Simulation summary

ScAu2Si (space group Cmcm) / PBEsol / DOS within ~0.2 eV of E_F 0.397 states/eV per atom
Cr2Sr3O8(1 0 0) slab (space group C2, no. 5), film thickness 12.9 Å / LDA / DOS within ~0.2 eV of E_F 0.555 states/eV per atom / DOS spin polarization near E_F 99.50 % / largest local magnetic moment (spin contribution) 1.114 μB
PtIrLa (space group Imma, no. 74), lattice parameters set to LaIrNi values / HSEsol / DOS within ~0.2 eV of E_F 0.465 states/eV per atom
BiInHf6 (space group Pm-3, no. 200) / HSE06 / DOS within ~0.2 eV of E_F 0.815 states/eV per atom
Ni3Ta (space group P63/mmc, no. 194) / r2SCAN / DOS within ~0.2 eV of E_F 0.489 states/eV per atom
L12 Ni3Ge, (111) plane strained biaxially by -1.5% / MS-PBEl (remark: doubtful: the average over energy may be far from the value at the Fermi level itself, and can even change the other way) / DOS within ~0.2 eV of E_F 0.579 states/eV per atom
CuTi3 (space group Fm-3m, no. 225), lattice parameters set to Ti3Ir values / LDA / DOS within ~0.2 eV of E_F 1.537 states/eV per atom / mean Fermi velocity ⟨v_F⟩ 1.979 10⁵ m/s / largest local magnetic moment (spin contribution) 0.000 μB
Cu2YMg (space group Fm-3m, no. 225) / SCAN / DOS within ~0.2 eV of E_F 0.711 states/eV per atom / mean Fermi velocity ⟨v_F⟩ 5.030 10⁵ m/s
CuNbTiHf (space group P4mm, no. 99) / HSEsol / DOS within ~0.2 eV of E_F 0.839 states/eV per atom / mean Fermi velocity ⟨v_F⟩ 4.160 10⁵ m/s
L21 AlCo2Ta, (110) plane strained biaxially by +2% / PBEsol / DOS within ~0.2 eV of E_F 0.459 states/eV per atom / mean Fermi velocity ⟨v_F⟩ 2.780 10⁵ m/s / DOS spin polarization near E_F 14.09 % / largest local magnetic moment (spin contribution) 0.982 μB / magnetocrystalline anisotropy energy (positive for an easy axis) -0.050 meV/atom / MCA energy density (+ easy axis, − easy plane) -0.610 MJ/m³; vs lab value: unstrained AlCo2Ta (Fm-3m): ordered moment = 0.75 μB (for Co)
CuCaAsF (space group P4/nmm, no. 129) / WC / DOS within ~0.2 eV of E_F 0.399 states/eV per atom
GaZnNi4N2 (space group P-6m2, no. 187) / OFR2 / DOS within ~0.2 eV of E_F 0.726 states/eV per atom
SnSeS (space group P2/m) / PBEsol / DOS within ~0.2 eV of E_F 0.124 states/eV per atom
SnZnAs2 (space group Cm, no. 8) / PBEsol+D3 / DOS within ~0.2 eV of E_F 0.074 states/eV per atom
V2CSb (space group P63/mmc, no. 194), (0001) plane strained biaxially by +3% / HSE06 / DOS within ~0.2 eV of E_F 0.568 states/eV per atom / total energy per atom referenced to zero strain 24.78 meV/atom / mean in-plane normal stress in the tension-positive convention 9.194 GPa
InNi2Zn (space group P4/mmm, no. 123) / LDA / DOS within ~0.2 eV of E_F 0.547 states/eV per atom / mean Fermi velocity ⟨v_F⟩ 4.875 10⁵ m/s
Ge2MoTe4 (space group C2/m) / r2SCAN / DOS within ~0.2 eV of E_F 0.327 states/eV per atom
Nb4AsP3 (space group C2, no. 5), ε_biax = +1.5% in the (001) plane, all other strains zero / mBEEF / DOS within ~0.2 eV of E_F 0.123 states/eV per atom
MnFe4Co2Ni (space group I4/mmm) / PBEsol / DOS within ~0.2 eV of E_F 1.064 states/eV per atom / DOS spin polarization near E_F -27.27 % / largest local magnetic moment (spin contribution) 2.559 μB / magnetocrystalline anisotropy energy (positive for an easy axis) 0.019 meV/atom / MCA energy density (+ easy axis, − easy plane) 0.272 MJ/m³ / orbital magnetic moment of the most magnetic element 0.053 μB
HgAuTa4C2 (space group P-6m2, no. 187) / HSE06 / DOS within ~0.2 eV of E_F 0.310 states/eV per atom
InLaTe (space group P4/nmm, no. 129) / r²SCAN+SOC / DOS within ~0.2 eV of E_F 0.825 states/eV per atom
NiNaO2 (space group P21/c, no. 14), shear strain of +1.5% between the [100] and [010] directions / PBEsol / DOS within ~0.2 eV of E_F 0.198 states/eV per atom / DOS spin polarization near E_F 94.75 % / largest local magnetic moment (spin contribution) 0.721 μB / total energy per atom referenced to zero strain 0.376 meV/atom / shear component of the stress tensor 0.823 GPa; vs lab value: unstrained NiNaO2 (monoclinic Jahn-Teller distorted layered structure, C2/m): ordered moment = 1 μB (powder, for Ni, neutron diffraction)
AlPdMg4 (space group I422, no. 97) / BEEF-vdW / DOS within ~0.2 eV of E_F 0.328 states/eV per atom
hexagonal ZrO (space group P-62m, no. 189) / LDA / DOS within ~0.2 eV of E_F 0.058 states/eV per atom
ZrIrZnIn (space group F-43m) / optB88-vdW / DOS within ~0.2 eV of E_F 0.275 states/eV per atom / mean Fermi velocity ⟨v_F⟩ 2.797 10⁵ m/s
AgW2Ta2 (space group I4/mmm, no. 139), lattice parameters set to Ta2W2Ru values / PBEsol / DOS within ~0.2 eV of E_F 0.777 states/eV per atom / Drude ħω_p (rms average over x, y and z) 4.252 eV / bare in-plane plasma frequency ω_p,ab 4.669 eV / c-axis unscreened plasma energy 3.260 eV / product of resistivity and electron mean free path, averaged over directions 10.89 10⁻¹⁶ Ω m² / ρλ perpendicular to the c-axis 9.126 10⁻¹⁶ Ω m²
NiHfC (space group P-62m, no. 189) / HSE06 (remark: doubtful: the average over energy may be far from the value at the Fermi level itself, and can even change the other way) / DOS within ~0.2 eV of E_F 0.091 states/eV per atom
NiPt2Fe3(1 0 0) slab (space group C2/m, no. 12), film thickness 6.4 Å / r2SCAN / DOS within ~0.2 eV of E_F 0.689 states/eV per atom / DOS spin polarization near E_F -54.81 % / largest local magnetic moment (spin contribution) 3.242 μB
Ti4C2PS (space group P-6m2, no. 187) / PBEsol / DOS within ~0.2 eV of E_F 0.425 states/eV per atom / polycrystalline shear modulus in the Voigt-Reuss-Hill approximation 140.3 GPa / modulus of elasticity (Hill average) 340.6 GPa / elastic tensor component C11 340.5 GPa / elastic tensor component C12 105.6 GPa / elastic tensor component C13 130.3 GPa
δ-SnAu (space group P63/mmc, no. 194), (0001) plane strained biaxially by +1% / r2SCAN / DOS within ~0.2 eV of E_F 0.320 states/eV per atom / mean Fermi velocity ⟨v_F⟩ 12.00 10⁵ m/s / total energy per atom referenced to zero strain 2.219 meV/atom / mean in-plane normal stress in the tension-positive convention 1.527 GPa
Co5Rh (space group P4/mmm, no. 123), lattice parameters set to RhCu5 values / PBEsol / DOS within ~0.2 eV of E_F 1.287 states/eV per atom / DOS spin polarization near E_F -58.20 % / largest local magnetic moment (spin contribution) 1.795 μB
TiGe (space group P-6m2, no. 187) / HSE06 / DOS within ~0.2 eV of E_F 0.427 states/eV per atom / DOS spin polarization near E_F 41.77 % / largest local magnetic moment (spin contribution) 1.147 μB